Simulation summary

r2SCAN+rVV10 predicts that orthorhombic MgSiN2 [Pna2_1] has a computed energy band gap of 4.75 eV. Experiment gives it a band gap of 5.6 eV (wurtzite-type superstructure, orthorhombic, powder, X-ray absorption and emission spectroscopy).